First-principles data

Task: estimate the HSEsol result for RbLiMg5Zn2Te8 (#8).
Answer: volume 38 Å³/atom

Q: What does r²SCAN give for V2AuSn (#139)?
A: The volume is 17 Å³/atom.

Task: estimate the r²SCAN result for In2HfS3 (#11).
Answer: volume 25 Å³/atom

Task: estimate the rVV10 result for Bi5SbSe2Te7 (#8).
Answer: volume 34 Å³/atom

Q: What does r²SCAN+U+rVV10 give for C10H24CoN2O16S2 (#2)?
A: The volume is 9 Å³/atom.

Q: What does r²SCAN give for ordered Y3Ru2Zn0.5Cd0.5 (#123) (at 2 GPa)?
A: The volume is 21 Å³/atom.

Task: estimate the PBEsol result for CrCu4 (I4/m).
Answer: volume 12 Å³/atom

Q: What does r²SCAN give for ordered W0.5Mo0.5Pt2 (#123)?
A: The volume is 15 Å³/atom.

Q: What does r²SCAN+rVV10 give for 3R-LiTiS2 (R-3m)?
A: The volume is 16 Å³/atom.
In experiments on LiTiS2 (P-3m1), the volume is 16.03 Å³/atom (diffraction).

Q: What does r²SCAN give for Ca2NiCu2 (#71)?
A: The volume is 19 Å³/atom.

Task: estimate the r²SCAN+rVV10 result for Sc2VTe5 (#164).
Answer: volume 28 Å³/atom

Q: What does r²SCAN+rVV10 give for ordered CuAlSe1.5S0.5 (#5)?
A: The volume is 21 Å³/atom.

Task: estimate the r²SCAN+rVV10 result for MnRu2Se5 (#36).
Answer: volume 19 Å³/atom

Task: estimate the r²SCAN+rVV10 result for MgAl2TeSe3 (#1).
Answer: volume 27 Å³/atom

Q: What does PBEsol give for SrZn5 (#216)?
A: The volume is 18 Å³/atom.
When SrZn5 (Pnma) is measured, the volume is 19.59 Å³/atom (diffraction).

Q: What does MACE-MPA-0 (machine-learned potential) give for Zr4CN2O (#10)?
A: The volume is 12 Å³/atom.